Calculated properties

With PET-OMat-S (machine-learned potential), we obtain for CsLiCdSe₂ (I4̄m2, no. 119) a C44 of 8.73 GPa, a Poisson's ratio (Voigt–Reuss–Hill average) of 0.263, a longitudinal wave speed cL in a polycrystal of 2.804 km/s, an aggregate shear-wave velocity VS of 1.590 km/s and a Debye temperature from elastic constants of 170.1 K. With PET-OMAD-S (machine-learned potential), we obtain for Ti₂GeN (R3̄m, no. 166) a C44 of 26.03 GPa, a Poisson's ratio (Voigt–Reuss–Hill average) of 0.373, a longitudinal wave speed cL in a polycrystal of 6.080 km/s, an aggregate shear-wave velocity VS of 2.737 km/s and a Debye temperature from elastic constants of 394.2 K. Calculations on CaZnAsH (R3̄m, no. 166) with MACE-MPA-0 (machine-learned potential) yield a C44 of 40.59 GPa, a Poisson's ratio (Voigt–Reuss–Hill average) of 0.199, a longitudinal wave speed cL in a polycrystal of 5.036 km/s, an aggregate shear-wave velocity VS of 3.086 km/s and a Debye temperature from elastic constants of 385.8 K. With PET-MAD-S 1.6 (machine-learned potential), we obtain for TaTiW₄Mo₂ (P4̄m2, no. 115) a C44 of 91.97 GPa, a Poisson's ratio (Voigt–Reuss–Hill average) of 0.303, a longitudinal wave speed cL in a polycrystal of 4.673 km/s, an aggregate shear-wave velocity VS of 2.482 km/s and a Debye temperature from elastic constants of 326.8 K. Calculations on Sr₃S₂Te (P3̄m1, no. 164) with PET-OMAD-S+D3(BJ) (machine-learned potential) yield a C44 of 43.53 GPa, a Poisson's ratio (Voigt–Reuss–Hill average) of 0.243, a longitudinal wave speed cL in a polycrystal of 4.521 km/s, an aggregate shear-wave velocity VS of 2.635 km/s and a Debye temperature from elastic constants of 285.7 K. With DFT (PBEsol), we obtain for ScLaZnIn (F4̄3m, no. 216) a C44 of 45.89 GPa, an intraband plasma frequency ωp (isotropic average) of 3.068 eV, a direction-averaged ρλ of 18.40 10⁻¹⁶ Ω m², a Poisson's ratio (Voigt–Reuss–Hill average) of 0.301, a longitudinal wave speed cL in a polycrystal of 4.041 km/s and an aggregate shear-wave velocity VS of 2.157 km/s. With PET-OMat-S (machine-learned potential), we obtain for TiNbAu8Ag2 (P4/mmm) a C44 of 36.67 GPa, a Poisson's ratio (Voigt–Reuss–Hill average) of 0.399, a longitudinal wave speed cL in a polycrystal of 3.314 km/s, an aggregate shear-wave velocity VS of 1.356 km/s and a Debye temperature from elastic constants of 175.1 K. Calculations on In₂S₂Se (R3̄m, no. 166) with rVV10 yield a C44 of 16.23 GPa and a Poisson's ratio (Voigt–Reuss–Hill average) of 0.270. With AM05, we obtain for Hf3TiRh4Bi4 (P-43m) a C44 of 51.84 GPa, a Poisson's ratio (Voigt–Reuss–Hill average) of 0.330, a longitudinal wave speed cL in a polycrystal of 4.165 km/s, an aggregate shear-wave velocity VS of 2.101 km/s and a Debye temperature from elastic constants of 254.9 K. With DFT (PBEsol), we obtain for BaCa₂SeO₆ (R3̄, no. 148) a C44 of 40.56 GPa, an ω_max(Γ) of the simulation cell of 670.3 1/cm, a ΔE_mix vs. R3̄ Ba₃SeO₆ and R3̄ Ca₃SeO₆ of 94.22 meV/atom, a Poisson's ratio (Voigt–Reuss–Hill average) of 0.308, a longitudinal wave speed cL in a polycrystal of 5.906 km/s and an aggregate shear-wave velocity VS of 3.112 km/s. With DFT (PBEsol), we obtain for BaGa₂As₂ (R3̄m, no. 166) a C44 of 40.86 GPa, a Poisson's ratio (Voigt–Reuss–Hill average) of 0.230, a longitudinal wave speed cL in a polycrystal of 4.240 km/s, an aggregate shear-wave velocity VS of 2.512 km/s and a Debye temperature from elastic constants of 281.6 K. With MACE-MPA-0 (machine-learned potential), we obtain for CaPdGa₂Ge (I4mm, no. 107) a C44 of 25.08 GPa, a Poisson's ratio (Voigt–Reuss–Hill average) of 0.342, a longitudinal wave speed cL in a polycrystal of 3.760 km/s, an aggregate shear-wave velocity VS of 1.841 km/s and a Debye temperature from elastic constants of 227.6 K. With PET-OMAD-S+D3(BJ) (machine-learned potential), we obtain for CdTiTeO₆ (P312, no. 149) a C44 of 39.09 GPa, a Poisson's ratio (Voigt–Reuss–Hill average) of 0.327, a longitudinal wave speed cL in a polycrystal of 5.748 km/s, an aggregate shear-wave velocity VS of 2.914 km/s and a Debye temperature from elastic constants of 421.6 K. With PET-OMat-S (machine-learned potential), we obtain for MgSc₂Rh (P4/mmm, no. 123) (keeping the MgSc₂Co lattice) a C44 of 53.21 GPa, a Poisson's ratio (Voigt–Reuss–Hill average) of 0.327, a longitudinal wave speed cL in a polycrystal of 4.079 km/s, an aggregate shear-wave velocity VS of 2.068 km/s and a Debye temperature from elastic constants of 255.9 K. With DFT (PBEsol), we obtain for InSbTeO6 (P312) a C44 of 12.90 GPa, a Poisson's ratio (Voigt–Reuss–Hill average) of 0.315, a longitudinal wave speed cL in a polycrystal of 4.067 km/s, an aggregate shear-wave velocity VS of 2.112 km/s, a Debye temperature from elastic constants of 279.3 K and a directionally averaged hole effective mass (harmonic mean) of 0.701 mₑ. With r2SCAN meta-GGA, we obtain for MnSi (Pm-3m) a C44 of 151.7 GPa, a Poisson's ratio (Voigt–Reuss–Hill average) of 0.285, a longitudinal wave speed cL in a polycrystal of 8.120 km/s, an aggregate shear-wave velocity VS of 4.452 km/s and a Debye temperature from elastic constants of 673.2 K. As measured, MnSi (P213) has a Debye temperature of 660 K (single crystal, from elastic constants, from measured low-temperature elastic constants). With MACE-MPA-0 (machine-learned potential), we obtain for Sc₃RhIn₂ (P4/mmm, no. 123) a C44 of 51.99 GPa, a Poisson's ratio (Voigt–Reuss–Hill average) of 0.304, a longitudinal wave speed cL in a polycrystal of 4.311 km/s, an aggregate shear-wave velocity VS of 2.290 km/s and a Debye temperature from elastic constants of 277.4 K. With PET-OMat-S (machine-learned potential), we obtain for LaYSc₆ (P6̄m2, no. 187) a C44 of 22.44 GPa and a Poisson's ratio (Voigt–Reuss–Hill average) of 0.290. With PET-OMAD-S (machine-learned potential), we obtain for CaZnGe (P6₃/mmc, no. 194) a C44 of 37.24 GPa, a Poisson's ratio (Voigt–Reuss–Hill average) of 0.189, a longitudinal wave speed cL in a polycrystal of 4.790 km/s, an aggregate shear-wave velocity VS of 2.966 km/s and a Debye temperature from elastic constants of 353.3 K. Calculations on Sc₂ZnGeO₆ (R3, no. 146) with SevenNet-l3i5 (machine-learned potential) yield a C44 of 56.92 GPa, a Poisson's ratio (Voigt–Reuss–Hill average) of 0.259, a longitudinal wave speed cL in a polycrystal of 6.604 km/s, an aggregate shear-wave velocity VS of 3.765 km/s and a Debye temperature from elastic constants of 550.3 K. With PET-OMAD-S (machine-learned potential), we obtain for ordered BeS₀.₅Se₀.₅ (I4̄2d, no. 122) a C44 of 71.94 GPa, a Poisson's ratio (Voigt–Reuss–Hill average) of 0.223, a longitudinal wave speed cL in a polycrystal of 6.792 km/s, an aggregate shear-wave velocity VS of 4.054 km/s and a Debye temperature from elastic constants of 536.1 K. Calculations on IrNi₅Cu₄ (P4/mmm, no. 123) with PET-OMat-S (machine-learned potential) yield a C44 of 121.6 GPa, a Poisson's ratio (Voigt–Reuss–Hill average) of 0.319, a longitudinal wave speed cL in a polycrystal of 5.253 km/s, an aggregate shear-wave velocity VS of 2.711 km/s and a Debye temperature from elastic constants of 399.4 K. With MACE-MPA-0 (machine-learned potential), we obtain for Ba₂CaNb₃O₉ (P3̄m1, no. 164) a C44 of 80.90 GPa, a Poisson's ratio (Voigt–Reuss–Hill average) of 0.323, a longitudinal wave speed cL in a polycrystal of 6.562 km/s, an aggregate shear-wave velocity VS of 3.357 km/s and a Debye temperature from elastic constants of 465.5 K. Calculations on PtZn₂Al (P6₃/mmc, no. 194) with PET-OMat-S (machine-learned potential) yield a C44 of 33.66 GPa, a Poisson's ratio (Voigt–Reuss–Hill average) of 0.327, a longitudinal wave speed cL in a polycrystal of 4.417 km/s, an aggregate shear-wave velocity VS of 2.238 km/s and a Debye temperature from elastic constants of 297.0 K. With PET-OMat-S (machine-learned potential), we obtain for CrMoSi₃C₅ (R3m, no. 160) a C44 of 67.10 GPa, a Poisson's ratio (Voigt–Reuss–Hill average) of 0.289, a longitudinal wave speed cL in a polycrystal of 8.442 km/s, an aggregate shear-wave velocity VS of 4.598 km/s and a Debye temperature from elastic constants of 684.3 K. With r2SCAN meta-GGA, we obtain for CaCu5-type LaNi₅ (P6/mmm, no. 191) a C44 of 66.4 GPa and a C66 of 50.2 GPa. Measurements on it find a C44 of 59.9 GPa (hexagonal). Calculations on Ti2ZnAl3 (P63/mmc) with PET-OMAD-S (machine-learned potential) yield a C44 of 70.47 GPa, a Poisson's ratio (Voigt–Reuss–Hill average) of 0.215, a longitudinal wave speed cL in a polycrystal of 7.030 km/s, an aggregate shear-wave velocity VS of 4.237 km/s and a Debye temperature from elastic constants of 561.9 K. Calculations on Ta₂WCu (Fm3̄m, no. 225) with HSE06 hybrid DFT yield a C44 of 84.25 GPa, a Poisson's ratio (Voigt–Reuss–Hill average) of 0.364, a longitudinal wave speed cL in a polycrystal of 4.435 km/s, an aggregate shear-wave velocity VS of 2.051 km/s and a Debye temperature from elastic constants of 272.0 K. Calculations on Zr2Cu2Ag2InAl (P-4m2) with MACE-MPA-0 (machine-learned potential) yield a C44 of 64.15 GPa, a Poisson's ratio (Voigt–Reuss–Hill average) of 0.336, a longitudinal wave speed cL in a polycrystal of 4.811 km/s, an aggregate shear-wave velocity VS of 2.391 km/s and a Debye temperature from elastic constants of 307.8 K. Calculations on PdCuIn2 (P-6m2) with PET-OMat-S (machine-learned potential) yield a C44 of 50.07 GPa, a Poisson's ratio (Voigt–Reuss–Hill average) of 0.366, a longitudinal wave speed cL in a polycrystal of 3.790 km/s, an aggregate shear-wave velocity VS of 1.743 km/s and a Debye temperature from elastic constants of 221.2 K. With HSE06 hybrid DFT, we obtain for HfFe₄Ag (F4̄3m, no. 216) a C44 of 82.22 GPa, a highest spin magnetic moment among all atomic sites of 2.998 μB, a Poisson's ratio (Voigt–Reuss–Hill average) of 0.253, a longitudinal wave speed cL in a polycrystal of 4.836 km/s, an aggregate shear-wave velocity VS of 2.779 km/s and a Debye temperature from elastic constants of 374.0 K. With SevenNet-0 (machine-learned potential), we obtain for K₂CdH₄ (I4/mmm, no. 139) a C44 of 14.77 GPa, a Poisson's ratio (Voigt–Reuss–Hill average) of 0.250, a longitudinal wave speed cL in a polycrystal of 3.676 km/s, an aggregate shear-wave velocity VS of 2.121 km/s and a Debye temperature from elastic constants of 275.8 K.